Calculated properties

- Er3CuSnS7 in P63, Sn on Er's site, in the growth that favours it most: r²SCAN with HSE06 band edges ΔHf (EF = E_VBM + Eg/2) 0.48 eV
- MgFe4P12 in Im-3: r2SCAN avg. Bader vol. (Mg) 6.2 Å3, avg. Bader vol. (Fe) 10.1 Å3, avg. Bader vol. (P) 15.6 Å3
- 2D heterostructure MgI2/ZrSSe: r²SCAN+rVV10 Eb 11.0 meV/Å², interface spacing 3.69 Å, interface dipole potential step -0.122 eV
- Pd5Te in C2/m: r2SCAN avg. Bader vol. (Pd) 15.8 Å3, avg. Bader vol. (Te) 17.7 Å3
- SrH2PbO2Br2 in Cm: HSE03 harmonic mean of the directional hole effective masses 1.410 m_0, G_VRH 10.82 GPa, Young's modulus (Voigt–Reuss–Hill average) 28.48 GPa, Poisson's ratio (Hill) 0.316, longitudinal sound speed in the polycrystalline material 2.814 km/s, transverse wave speed cT in a polycrystalline solid 1.460 km/s
- Si2N2O in Cmc21, O vacancy: r2SCAN transition level ε(2+/0) measured from the VBM 0.65 eV, transition level ε(0/1−) measured from the VBM 5.02 eV, transition level ε(1−/2−) measured from the VBM 5.60 eV
- LiVCl4 in P-1: r²SCAN+U+rVV10 E_hull 10 meV per atom, crystallographic density Dx 2.65 g cm⁻³
- Sr2PtSnO6 in P21/c: r2SCAN r.m.s. amplitude of vibration of strontium parallel to the a axis at 298 K 0.080 Å, b-axis RMS displacement of Sr at 298 K 0.083 Å, Sr c-axis RMS displacement at 298 K 0.080 Å, r.m.s. amplitude of vibration of platinum parallel to the a axis at 298 K 0.050 Å, b-axis RMS displacement of Pt at 298 K 0.050 Å, Pt c-axis RMS displacement at 298 K 0.050 Å
- Mg3LuSc2N3O3 in C2/m: PBEsol E_form -2.30 eV per atom
- Ir4ZnAl3 in Pmmm: r2SCAN L* (CIELAB colour) 73, a* value 1, CIELAB b* 3, CIELAB chroma 3
- LiTl2SnBr6 in P21/c: r²SCAN+rVV10 E_hull 60 meV per atom, cohesive energy 2.88 eV per atom, crystallographic density Dx 5.60 g cm⁻³, DFT+SOC formation energy -0.971 eV per atom
- InGaZnO4 in P2/m, F_i–Mg_Zn complex, modeled as an ordered alloy: r2SCAN (remark: Mg_Zn–F_i(+1) can rearrange into a lower defect; Mg_Zn–F_i can rearrange into a lower defect; the host may rearrange around Mg_Zn–F_i(+1)) transition level ε(1+/0) measured from the VBM -0.16 eV
- Eu4OCl6 in P63mc: r²SCAN+rVV10 (remark: without LO-TO splitting) highest Γ-point phonon frequency 380 cm-1
- ScMn6P4 in P-6m2: r²SCAN + SOC orbital magnetic moment of scandium with spins along the a axis 0.001 μB
- La2Cu4InAl3 in P-4m2: r2SCAN size of the In NMR quadrupolar coupling CQ 94.9 MHz, max. NQR freq. (In) 15.8 MHz
- Li2HoYTe4 in P3m1: r²SCAN+rVV10 crystallographic density Dx 5.25 g cm⁻³, energy relative to the most stable decomposition products 29 meV per atom
- NaCmPo2 in R-3m: r²SCAN+rVV10 ab-plane effective electron mass 0.48 m_0, electron effective mass along c 1.1 m_0
- ordered W0.75Mo0.25Se2 in P-6m2: HSE06 calculated electronic band gap 1.43 eV
- CuCrO2 in R-3m, transition: Néel: HSE06 fit to orders Curie-Weiss temperature from HSE06 energy mapping -83 K; vs experiment: Curie-Weiss temperature -199 K
- YCoAl4 in Cmcm: r2SCAN stiffness coefficient c44 60.7 GPa, stiffness coefficient c55 86.8 GPa, stiffness coefficient c66 73.7 GPa
- film of NaInSe2(11-20) on MgV2O6(001): r²SCAN+rVV10 interfacial work of separation 0.55 J m-2, shortest distance across the interface 2.25 Å, interfacial dipole energy -0.38 eV
- YAl3C3 in P63/mmc: r2SCAN K0 167 GPa
- Y6AgTe5 in C2/m: r²SCAN+rVV10 unscreened plasma frequency 2.24 eV, √⟨v_F²⟩ 3.94 ×10⁵ m/s, ρ0λ product 41.1 ×10⁻¹⁶ Ω m², smallest intraband plasma frequency 2.19 eV, plasma frequency along the direction where it is highest 2.30 eV, product of resistivity and electron mean free path along the most favourable axis 39.3 ×10⁻¹⁶ Ω m²
- Er2CdGe2 in P4/mbm: r2SCAN electric field gradient Vzz at Cd -3.55 ×10²¹ V/m², asymmetry parameter η of the Cd EFG tensor 0.00, electric field gradient Vzz at Ge -11.4 ×10²¹ V/m², asymmetry parameter η of the Ge EFG tensor 0.41, size of the Ge NMR quadrupolar coupling CQ 54.0 MHz, max. NQR freq. (Ge) 8.87 MHz
- ZrRuO4 in P21/c: r2SCAN E_form -2.42 eV per atom
- C12H15Br3 in P-1: HSE06 calculated electronic band gap 4.02 eV
- LaAuSb in P3m1: r²SCAN+rVV10 T_lum (film thickness 10 nm) 29 %, width of the hyperbolic region 0.13 eV, average interband dielectric loss factor ε″ over the 800–2500 nm band 9.6
- Nb14RuPd in Cmmm: r2SCAN density of states at the Fermi energy 0.92 per eV per atom
- EuAl2Ge in Pnma, (001) face, terminated by Al over EuGe: r2SCAN on-site magnetic moment μ of the outermost Eu atoms 6.81 μB
- Ti5Al2C3 MAX phase: PBEsol K0 158 GPa
- C3H10Br3NSn in P21: r²SCAN+rVV10 volume 13.5 A^3/atom; vs experiment: volume 14.41 Å³/atom (diffraction)
- ordered K0.25Li0.75CuF3 in C2/m: r2SCAN volume 11.0 A^3/atom